NbO (Pm-3m): calculated and measured properties

### Superconducting temperature
| source | value | notes |
|---|---|---|
| lab | 1.25 K | NaCl type, highest for the substance |
| lab | 1.61 K | by specific heat |
| anisotropic Eliashberg theory in PBEsol | 1.9 K | calculated |
| anisotropic Eliashberg theory in r2SCAN | 3.2 K | calculated |
| isotropic Eliashberg theory in r2SCAN | 2.4 K | calculated |
| DFT-r2SCAN | 2.4 K | calculated |
| r2SCAN, by Allen and Dynes formula | 2.7 K | calculated |
| r2SCAN, by McMillan's formula | 2.6 K | calculated |
| isotropic Eliashberg theory in PBEsol | 1.4 K | calculated |

### Heat capacity at 300 K
| source | value | notes |
|---|---|---|
| lab | 9.86 cal/(mol K) | heat capacity, 298 K |
| PBEsol, quasi-harmonic to first order, at constant pressure | 40.6 J/(K mol NbO) | calculated |
| DFT-PBEsol | 40.44 J/(K mol NbO) | calculated |
| DFT-r2SCAN | 41 J/(K mol NbO) | calculated |
| PET-OMAD-S (machine-learned potential) | 41.14 J/(K mol NbO) | calculated |
| PET-OMAD, quasi-harmonic to first order, at constant pressure (on a structure that the potential relaxed and DFT didn't), by a learned potential | 41.2 J/(K mol NbO) | calculated |

### Entropy at 300 K
| source | value | notes |
|---|---|---|
| lab | 48.1 J/(mol K) | standard entropy, 298 K |
| lab | 50.242 J/(mol K) | standard entropy, 298 K |
| lab | 50 J/(mol K) | standard entropy, 298 K |
| lab | 46 J/(mol K) | standard entropy, 298 K |
| DFT-PBEsol | 39.58 J/(K mol NbO) | calculated |
| PET-OMAD-S (machine-learned potential) | 42.98 J/(K mol NbO) | calculated |